When yttrium zinc silicide (YZnSi) (P-6m2, No. 187) is calculated with r2SCAN, the Y 4d PDOS at EF (states/eV/Y atom) is 0.85, the Zn 3d PDOS at EF (states/eV/Zn atom) is 0.017 and the Si 3p PDOS at EF (states/eV/Si atom) is 0.12.
When CeLi2Se2S (Cmmm, No. 65) is calculated with r2SCAN, the V/N is 23.9 Å³/atom.
We ran MACE-MPA-0+D3(BJ) (machine-learned potential) on HgAg4Ge2O7 (Cc, No. 9) and found that its V/N is 14.9 Å³/atom.
We ran r²SCAN+rVV10 on Ba4OSe2S (Imma, No. 74) and found that its electric field gradient Vzz at O is -1.26 ×10²¹ V/m², its asymmetry parameter of the electric field gradient at O is 0.79, its abs(CQ) for O is 0.777 MHz, its highest nuclear quadrupole resonance frequency of oxygen is 0.213 MHz, its electric field gradient Vzz at S is -0.96 ×10²¹ V/m² and its asymmetry parameter of the electric field gradient at S is 0.84.
When a neutral Sc-on-Cr antisite defect (Sc_Cr) in scandium chromium sulfide (ScCrS3) (R-3, No. 148) (pure-element reservoirs, 30-atom supercell) is calculated with mBEEF (remark: doubtful: it includes the strain energy of another functional's geometry), the formation enthalpy is -2.71 eV.
When n-type conduction in KMgH9C2O10 (P-1, No. 2) is calculated with r²SCAN with spin–orbit coupling, the maximum PF/τ at 300 K is 3.2 ×10¹⁰ W/(m K² s), the maximum PF/τ at 600 K is 8.9 ×10¹⁰ W/(m K² s) and the maximum PF/τ at 900 K is 15 ×10¹⁰ W/(m K² s).
When Mn(OH)2 (P-3m1) is measured, the density is 3.258 g/cm³ (pyrochroite, 291 K, specific gravity) and the bulk modulus is 41 GPa (powder, neutron diffraction under pressure). When pyrochroite Mn(OH)2 (P-3m1) is calculated with r²SCAN+U+rVV10, the G-modulus is 32.8 GPa, the modulus of elasticity is 82.7 GPa, the Poisson's ratio (μ) is 0.26, the ρ is 3.38 g/cm³, the inverse volume compressibility is 53.2 GPa and the Ranganathan–Ostoja-Starzewski anisotropy index is 0.52.
As measured, MnFeCoGe (F-43m) has a band gap of 0 eV (metallic, no gap). We ran PBEsol+DMFT at 600 K with a fixed double counting, paramagnetic on manganese iron cobalt germanide (MnFeCoGe) (F-43m, No. 216) and found that its DMFT-calculated electronic gap of the paramagnet is 0.0 eV, its max. local √⟨m_z²⟩ (DMFT) is 3.39 Bohr magnetons and its local magnetic moment at long times in dynamical mean-field theory is 3.15 Bohr magnetons.
We ran r²SCAN with spin–orbit coupling on p-type conduction in O3-ScNaO2 and found that its thermoelectric power (TEP) at 300 K with doping of 1e+18 per cubic centimetre is 695 μV K⁻¹, its thermoelectric power (TEP) at 300 K with doping of 1e+19 per cubic centimetre is 498 μV K⁻¹, its thermoelectric power (TEP) at 300 K with doping of 1e+20 per cubic centimetre is 309 μV K⁻¹ and its thermoelectric power (TEP) at 300 K with doping of 1e+21 per cubic centimetre is 150 μV K⁻¹.
We ran r2SCAN on LaPtZn2Al (Imm2) and found that its C11 is 121 GPa, its C12 is 65.8 GPa, its C13 is 92.1 GPa, its C22 is 130 GPa, its C23 is 76.0 GPa and its C33 is 125 GPa.
We ran r2SCAN on LaFeCoC2 (I-4m2) and found that its plasma frequency is 3.8 eV, its rms Fermi velocity is 0.42 ×10⁶ m/s, its density of states at the Fermi level for both spins is 0.38 per eV per atom, its λ is 0.28, its transport electron-phonon coupling constant is 0.29 and its median phonon energy weighted by α_tr²F(ω)/ω is 26 meV.
We ran HSE12s on Cu2YGeP (I4mm, No. 107) and found that its theoretical E_gap is 0.00 eV.
We ran r2SCAN on InAlPAs (P3m1) and found that its V/N is 24.3 Å³/atom.
We ran r2SCAN on Al6PAs5 (C222, No. 21) (+0.75% (001) biaxial strain) and found that its lowest zone-center optical phonon frequency (negative if imaginary) is 100.8 cm⁻¹, its lattice thermal conductivity (κxx + κyy + κzz)/3 at 300 K is 54.26 W/mK and its average lattice thermal conductivity of the isotopically pure crystal at 300 K is 54.26 W/mK.
We ran r2SCAN on the Mg-Pd compound MgPd3 (I4/mmm, No. 139) and found that its ε2 at 3 eV excluding the intraband (Drude) term is 11 and its ε2 at 5 eV excluding the intraband (Drude) term is 5.3.
We ran r2SCAN on ordered Na0.5Li0.5NbSe2 (P-3m1, No. 164) and found that its stiffness matrix element C13 is 34.68 GPa, its stiffness matrix element C33 is 116.7 GPa, its stiffness matrix element C44 is 42.40 GPa, its polycrystalline Poisson's ratio ν (Hill average) is 0.225, its longitudinal sound velocity vl (polycrystalline) is 4.849 km s⁻¹ and its aggregate shear-wave velocity VS is 2.888 km s⁻¹.